According to r2SCAN+D3(BJ), Sn$_{2}$TeS$_{6}$ [P$\bar{3}$1m] has a volume of 23.6 Å³ per atom. At the PET-OMat-S (machine-learned potential) level, Hf2ZnN [Cmcm] shows a volume of 15.1 Å³ per atom. At the DFT-r2SCAN level, Au$_{2}$CdPbS$_{3}$Te [Cm] shows a volume of 27.2 Å³ per atom. According to PET-OMat-S+D3(BJ) (machine-learned potential), BCl [P4$_{2}$/nmc] (pressure: 2 GPa) has a volume of 18.8 Å³ per atom. When BCl (P42/nmc) at ambient pressure is measured, the volume is 22.29 Å³/atom (diffraction). According to r2SCAN+U, CaMn$_{2}$SbO$_{4}$ [C2/c] has a volume of 13.4 Å³ per atom. At the DFT-r2SCAN level, Li$_{2}$Zn$_{3}$F$_{8}$ [P4$_{3}$32] shows a volume of 11.4 Å³ per atom. According to DFT-r2SCAN, LaYRh$_{2}$Ga$_{2}$ [P$\bar{3}$m1] has a volume of 20.9 Å³ per atom. At the SG4 level, TiTaCu$_{2}$ [P2/m] shows a volume of 14.5 Å³ per atom. According to DFT-PBEsol, PtPd$_{2}$Zn$_{6}$ [C2/m] has a volume of 13.8 Å³ per atom. According to r2SCAN+rVV10, Y2SiSe [I41/amd] has a volume of 24.4 Å³ per atom. According to DFT-r2SCAN, Y$_{4}$Cu$_{2}$ZnGa [R$\bar{3}$m] has a volume of 21.9 Å³ per atom. According to r2SCAN+rVV10, TlCaPO$_{4}$ [P2$_{1}$/m] has a volume of 15.7 Å³ per atom.